DFT results

1. Mg5SiAs2 in #166: hybrid DFT (HSE06) theoretical bandgap energy 1.06 eV
2. Zn2SrGeSi in #107: DFT (r2SCAN) theoretical bandgap energy 0.00 eV
3. LaAl5Sr4 in #123: hybrid DFT (HSE06) theoretical bandgap energy 0.00 eV
4. Al3P2Sb in #119: DFT (LDA) theoretical bandgap energy 0.95 eV
5. Cu2CdSn0.333Ge0.667Se4 in #121, randomly substituted solid solution: hybrid DFT (HSE06) theoretical bandgap energy 0.78 eV
6. Pb3Mg3S2Se4 in P-3m1: HSE12s theoretical bandgap energy 0.86 eV
7. NdCrO3 in Pnma: r2SCAN+U (remark: 4f levels left out) theoretical bandgap energy 2.95 eV [experimental value: optical gap 3.1 eV (at room temperature, from a Tauc plot of absorption, on a polycrystal)]
8. AuIrFe16 in #12: hybrid DFT (HSE06) theoretical bandgap energy 0.00 eV
9. Sc2MgGeO6 in #146, constrained to the MgSc2SnO6 lattice: hybrid DFT (HSE06) theoretical bandgap energy 5.52 eV
10. AgTmGe in #189: hybrid DFT (HSE06) (remark: 4f levels left out) theoretical bandgap energy 0.00 eV
11. In2Ba3O5Te in #123: hybrid DFT (HSE06) theoretical bandgap energy 0.70 eV
12. CuCaF6 in #148: hybrid DFT (HSE06) (remark: doubtful: the run may have ended in a false, metastable or unconverged electronic or spin state) theoretical bandgap energy 0.00 eV
13. YCu2O4 in C2/c: hybrid DFT (HSE06) theoretical bandgap energy 2.11 eV
14. C2H12GaN2O11P3 in #9: hybrid DFT (HSE06) theoretical bandgap energy 7.00 eV
15. Pt2NiFe in #123: DFT (r2SCAN) theoretical bandgap energy 0.00 eV
16. Mg5Ag4Ca5F24 in #14: hybrid DFT (HSE06) theoretical bandgap energy 4.39 eV
17. InHf in #57, NSP calculation: DFT (r2SCAN) theoretical bandgap energy 0.00 eV
18. PtBa4 in #64: r2SCAN+rVV10 theoretical bandgap energy 0.00 eV
19. AlAg2AsS4 in #1, +2.4% (001) biaxial strain: hybrid DFT (HSE06) theoretical bandgap energy 1.88 eV
20. Ce2Si2O7 in P21/c: hybrid DFT (HSE06) theoretical bandgap energy 4.35 eV
21. PtTi3S8 in #166, +4.5% (0001) biaxial strain: r2SCAN+D3(BJ) theoretical bandgap energy 0.34 eV
22. BeCu2SiTe4 in #31: HSE06+D3 theoretical bandgap energy 0.94 eV
23. W3AlO8 in #2: hybrid DFT (HSE06) theoretical bandgap energy 0.84 eV
24. Ga2Ag2Y in #139, 7.5 GPa: hybrid DFT (HSE06) theoretical bandgap energy 0.00 eV
25. Cu3Mo2O9 in Pnma: DFT (r2SCAN) theoretical bandgap energy 1.21 eV
26. ZrSn2F8 in #12, -1.2% (001) biaxial strain: DD-RSH-CAM theoretical bandgap energy 6.70 eV
27. Ba2C4O4N4 in #2: DFT (r2SCAN) theoretical bandgap energy 4.85 eV
28. SnFeNbLi in #216: hybrid DFT (HSE06) theoretical bandgap energy 1.20 eV
29. InTeF in P-1: DD-RSH-CAM theoretical bandgap energy 1.78 eV
30. Li2HgS2 in C2/m: hybrid DFT (HSE06) theoretical bandgap energy 3.43 eV
31. Cu2CdGeTe2.5Se1.5 in I-42m, random alloy: hybrid DFT (HSE06) theoretical bandgap energy 0.72 eV
32. In3Pd3Pt3Sc2Zr in #44: GAM theoretical bandgap energy 0.00 eV